Simulation summary

CuLaOSe (No. 129)
functional: DFT-PBE
average volume per atom: 18 Å3/atom
experiment: volume 18.19 Å³/atom (diffraction)

tetragonal MoBaO$_{4}$, at 12 GPa
functional: PET-OMAD-S (machine-learned potential)
average volume per atom: 14 Å3/atom
experiment: MoBaO4 (I41/a) at ambient pressure: volume 16.67 Å³/atom (298 K, diffraction)

Ni$_{2}$YLiAs$_{2}$ (No. 164)
functional: DFT-r2SCAN
average volume per atom: 15 Å3/atom

NiAs-type NiTe (P63/mmc)
functional: SevenNet-0 (machine-learned potential)
average volume per atom: 18 Å3/atom
experiment: volume 18.45 Å³/atom (diffraction)

Li$_{5}$Y (No. 191)
functional: DFT-PBEsol
average volume per atom: 21 Å3/atom

rock-salt ZrAs
functional: DFT-r2SCAN
average volume per atom: 20 Å3/atom
experiment: ZrAs (P63/mmc): volume 20.16 Å³/atom (diffraction)

RbO$_{3}$Br (No. 160), -1% biaxial strain in the (0001) plane
functional: BLYP
remark: doubtful: it relaxed to a cell whose proportions differ from the given one's by over 8%
average volume per atom: 21 Å3/atom

BeBaSe$_{2}$ (No. 122)
functional: DFT-HSE06
average volume per atom: 25 Å3/atom

TbDy2O3Cl3 (Cmme)
functional: DFT-PBE
average volume per atom: 17 Å3/atom

SnMnF$_{4}$ (No. 109)
functional: r2SCAN+U+rVV10
average volume per atom: 16 Å3/atom

hexagonal close-packed Mg
functional: rSCAN
average volume per atom: 23 Å3/atom
experiment: volume 23.24 Å³/atom (diffraction)

Mo$_{2}$Ta$_{2}$CN (No. 119)
functional: MACE-MPA-0 (machine-learned potential)
average volume per atom: 13 Å3/atom

HfPbTl$_{2}$S$_{4}$ (No. 10)
functional: r2SCAN+rVV10
average volume per atom: 25 Å3/atom
experiment: HfPbTl2S4 (C2/c): volume 25.19 Å³/atom (296 K, diffraction)

Li$_{3}$H$_{2}$ (No. 166)
functional: vdW-DF3-opt2
average volume per atom: 10 Å3/atom

KBiS2 (R-3m)
functional: PET-OMat-S (machine-learned potential)
average volume per atom: 28 Å3/atom
experiment: volume 27.18 Å³/atom (293 K, diffraction)

eta-Sn$_{4}$Au (No. 68)
functional: MACE-MPA-0 (machine-learned potential)
average volume per atom: 26 Å3/atom
experiment: Sn4Au (Aea2): volume 24.84 Å³/atom (diffraction)